With r2SCAN+rVV10, we obtain for PbSe (100) [Fm-3m] covered by CoPt (001) [P4/mmm] a shortest nearest-neighbor distance across the interface of 2.34 Å.
Calculations on Na2Ba6Nb2O9(PO4)2 in P-3m1 with r²SCAN yield a ⟨V_Bader⟩(Na) of 7.5 Å³, a ⟨V_Bader⟩(Ba) of 23.1 Å³, a ⟨V_Bader⟩(Nb) of 8.8 Å³, a ⟨V_Bader⟩(P) of 2.8 Å³ and a ⟨V_Bader⟩(O) of 14.7 Å³.
Calculations on TiTa(PO4)3 in R3c with r²SCAN (remark: signs depend on the cell's orientation) yield a d22 coefficient for second-harmonic generation of -0.71 pm/V, a d31 coefficient for second-harmonic generation of -0.68 pm/V and a d33 coefficient for second-harmonic generation of 0.58 pm/V.
Calculations on RbTl4Cl5 (rubidium thallium chloride) in Immm with r2SCAN+rVV10 yield a valence-band separation Ev1 − Ev2 of 0.23 eV.
Calculations on NaPdHg in Imma with r²SCAN yield a formation enthalpy of -0.3 eV per atom.
Calculations on NiSO4·H2O in C2/c with r2SCAN0 yield a bulk elastic modulus of 69 GPa. In the lab, NiSO4·H2O (C2/c) shows a bulk modulus of 60 GPa (monoclinic kieserite type (alpha), high-pressure crystallography).
Calculations on hole transport in CBTS in P3_121 with r2SCAN+SOC (remark: The undoped crystal's own electrons and holes change the coefficient by 10 μV/K or more up to 10¹⁹ per cm³ at 900 K, and the second set's often at heavier doping and lower temperature too. Those values, of which some even have their sign reversed, hang on the gap, and on giving electrons and holes the same relaxation time. r2SCAN usually makes a gap too narrow. HSE06 gives these bands a gap of 1.60 eV) yield a Seebeck coefficient at 300 K and a carrier concentration of 1e+18 cm⁻³ of 516 uV/K, a Seebeck coefficient at 300 K and a carrier concentration of 1e+19 cm⁻³ of 323 uV/K, a Seebeck coefficient at 300 K and a carrier concentration of 1e+20 cm⁻³ of 152 uV/K and a Seebeck coefficient at 300 K and a carrier concentration of 1e+21 cm⁻³ of 59 uV/K.
With r2SCAN+rVV10, we obtain for Cs2PrSmSe4 (cesium praseodymium samarium selenide) in P2/m a minimum samarium–selenium bond distance d_min of 2.95 Å, a minimum praseodymium–selenium bond distance d_min of 2.99 Å and a minimum cesium–selenium bond distance d_min of 3.57 Å.
Calculations on GaAs (111)B [F-43m] covered by Pt2B (0001) [P6_3/mmc] with r2SCAN+rVV10 (remark: this method failed a lab check: work of separation) yield an ideal work of separation (W_sep) of 2.57 J/m².
With r²SCAN, we obtain for Bi6ZnO7(PO4)2 in C2 a 44 component of the elastic stiffness tensor in Voigt notation of 19.9 GPa, a 55 component of the elastic stiffness tensor in Voigt notation of 37.0 GPa, a 66 component of the elastic stiffness tensor in Voigt notation of 16.3 GPa, a 15 component of the elastic stiffness tensor in Voigt notation of -0.3 GPa, a 25 component of the elastic stiffness tensor in Voigt notation of -0.1 GPa and a 35 component of the elastic stiffness tensor in Voigt notation of -4.0 GPa.
With r²SCAN, we obtain for K2Os3NbO12 (potassium osmium niobium oxide) in C2 a ⟨V_Bader⟩(K) of 23.2 Å³, a ⟨V_Bader⟩(Os) of 10.2 Å³, a ⟨V_Bader⟩(Nb) of 9.2 Å³ and a ⟨V_Bader⟩(O) of 14.6 Å³.
With BLYP, we obtain for MgSc2Cd in Fm-3m a density of states within about 0.2 eV of the Fermi energy of 1.201 states/eV per atom and an average Fermi velocity of 2.185 10⁵ m/s.
With r2SCAN+U, we obtain for ZnMnFe4O8 in F-43m a bulk elastic modulus of 178 GPa.
Calculations on a (111)-oriented intermetallic HoCu4In surface in F-43m (Ho termination above Cu) with r²SCAN yield an E_vac − EF of 3.0 eV.
Calculations on Rb3CeSc2Te6 (rubidium cerium scandium telluride) in C2/m with r2SCAN+rVV10 yield an energy above the hull (EAH) of 14 meV atom⁻¹, a cohesive energy of 4.05 eV per atom and a calculated density of 4.85 g/cm^3.
With r2SCAN+rVV10, we obtain for TlZnInCl6 (thallium zinc indium chloride) in P312 a main component Vzz of the EFG tensor at Tl of -5.84 ×10²¹ V/m², a Tl quadrupolar asymmetry parameter ηQ of 0.00, a main component Vzz of the EFG tensor at Zn of -0.043 ×10²¹ V/m², a Zn quadrupolar asymmetry parameter ηQ of 0.00, a Zn quadrupolar coupling constant CQ (absolute value) of 0.127 MHz and a maximum zinc nuclear quadrupole resonance (NQR) frequency of 0.038 MHz.
With r²SCAN, we obtain for intermetallic Fe13Rh3 in P4/mmm a shear elastic modulus of 85 GPa and a Young's modulus E of 224 GPa.
Calculations on AlInP2 (100) [P-4m2] [zincblende (110)] deposited on SiGe (110) [F-43m] with HSE (remark: not checked against measurements) yield a VBO (AlInP2 − SiGe) of -0.99 eV and a CBO (AlInP2 − SiGe) of 0.17 eV.
Calculations on PtAuInTe3 (platinum gold indium telluride) in Cmcm with HSE yield a calculated Eg (with SOC) of 0.00 eV.
Calculations on ScTi3Ag4 in I4mm (on the lattice of Zr3ScAg4) with GGA-PBEsol yield a density of states within about 0.2 eV of the Fermi energy of 0.788 states/eV per atom.
Calculations on hafnium titanate in P2/c with r2SCAN+U yield a calculated density of 7.64 g/cm^3. In the lab, HfTiO4 (Pbcn) shows a density of 7.21 g/cm³.
With Stillinger-Weber (force field), we obtain for zinc sulfide in P6_3mc (under biaxial strain of +3% in the (0001) plane) a volume per atom of 20 A^3/atom. Measurements on unstrained ZnS (16-layer polytype, P63mc) find a volume of 19.78 Å³/atom (diffraction).
Calculations on YSc2Ga2N5 (yttrium scandium gallium nitride) in R3m with LAK yield a formation enthalpy of -1.2 eV per atom.
With PBEsol+D3(BJ), we obtain for purple plague (AuAl2) in Fm-3m a density of states within about 0.4 eV of the Fermi energy of 0.294 states/eV per atom.